Calculated properties

| formula | symmetry | system | functional | remark | result | experimental value |
|---|---|---|---|---|---|---|
| orthorhombic La2YRu | #63 | - | r²SCAN | - | interband ε2 at 0.5 eV 72; interband ε2 at 0.75 eV 60; interband ε2 at 1 eV 42; interband ε2 at 1.25 eV 33; interband ε2 at 1.5 eV 25; interband ε2 at 2 eV 20 | - |
| YSc2Mg9 | R-3m | - | r²SCAN | - | magnetization M 0.1 Bohr magnetons per atom | - |
| interface between Co and GaN(10-10) | - | - | r2SCAN with HSE06 band edges | this method failed its lab check | n-type Schottky barrier 0.98 eV; p-type Schottky barrier 2.17 eV | - |
| LiGeCl3 | R3c | - | r2SCAN+rVV10 | - | mean atomic volume 24 A^3/atom | - |
| Cu8In | Immm | - | PBEsol | - | formation enthalpy 0.0 eV/atom | - |
| orthorhombic CsGdCdSe3 | #63 | 300 K | r2SCAN+rVV10 | - | phonon frequency below which 50% of the heat is carried for a grain size of 100 nm 44 cm-1; phonon frequency below which 90% of the heat is carried for a grain size of 100 nm 127 cm-1 | - |
| hexagonal Y2MgN | #194 | - | r²SCAN | - | volume-specific absorption cross-section σ_abs/V of a small sphere in H₂O (400–700 nm) 37 μm²/μm³; volume-specific absorption cross-section σ_abs/V of a small sphere in H₂O (700–1350 nm) 5.2 μm²/μm³ | - |
| TeOF2 | P21 | holes | HSE06+SOC | - | maximum power factor divided by relaxation time at room temperature 7.1 ×10¹⁰ W/(m K² s); maximum power factor divided by relaxation time at 600 K 15 ×10¹⁰ W/(m K² s); maximum power factor divided by relaxation time at 900 K 18 ×10¹⁰ W/(m K² s) | - |
| monoclinic CrTi2Te4 | #12 | (110) surface, 3.6 Å thick layer | PBEsol | - | E_surf 0.6 J/m2 | - |
| tetragonal Ca2RhAgC | #123 | - | r²SCAN | - | interband ε2 at 3 eV 9.0; interband ε2 at 5 eV 3.1 | - |
| rhombohedral PdVS2 | #160 | - | r²SCAN | - | volume-specific absorption cross-section σ_abs/V of a small sphere in H₂O (400–700 nm) 11 μm²/μm³; volume-specific absorption cross-section σ_abs/V of a small sphere in H₂O (700–1350 nm) 4.1 μm²/μm³ | - |
| tetragonal GaTiTaO6 | #102 | - | HSE06 | - | computed minimum direct energy gap 3.52 eV | - |
| Tl2O | R-3m | - | PBEsol | - | mean atomic volume 22 A^3/atom | volume 22.51 Å³/atom (diffraction) |
| cubic ordered Ga0.25Al0.75N | #215 | vacant aluminum site (Va_Al) | r2SCAN with HSE06 band edges | - | zero-phonon line (ZPL) for electron capture at q = -2 1.12 eV; Franck-Condon shift dFC for capture of an electron by a center of charge -2 0.61 eV; ⟨ħω⟩ (e⁻ capture, initial q = -2) 75 meV; lower bound on the electron–phonon coupling strength (Huang–Rhys S) for electron capture at defect charge -2 8.1; classical electron capture barrier for charge state -2 0.11 eV | - |
| SrGaAlTe4 | P4/nbm | - | r2SCAN+SOC | The undoped crystal's own electrons and holes change the coefficient by 10 μV/K or more up to 10¹⁸ per cm³ at 900 K, and the second set's often at heavier doping and lower temperature too. Those values hang on the gap, and on giving electrons and holes the same relaxation time. r2SCAN usually makes a gap too narrow. HSE06 gives these bands a gap of 1.33 eV | undoped electrical conductivity over relaxation time along the a axis at 600 K 0.00018 ×10¹⁸ per Ω m s; undoped electrical conductivity over relaxation time along the a axis at 900 K 0.0097 ×10¹⁸ per Ω m s; c-axis electrical conductivity per relaxation time σ/τ of the undoped material at 600 K 0.00025 ×10¹⁸ per Ω m s; c-axis electrical conductivity per relaxation time σ/τ of the undoped material at 900 K 0.013 ×10¹⁸ per Ω m s | - |
| monoclinic Pd8Bi3Te | #8 | - | r²SCAN | - | Pd 4d contribution to N(EF) in states per eV per Pd atom 0.36; Bi 6s contribution to N(EF) in states per eV per Bi atom 0.049; Bi 6p contribution to N(EF) in states per eV per Bi atom 0.60; Te 5s contribution to N(EF) in states per eV per Te atom 0.065; Te 5p contribution to N(EF) in states per eV per Te atom 0.49 | - |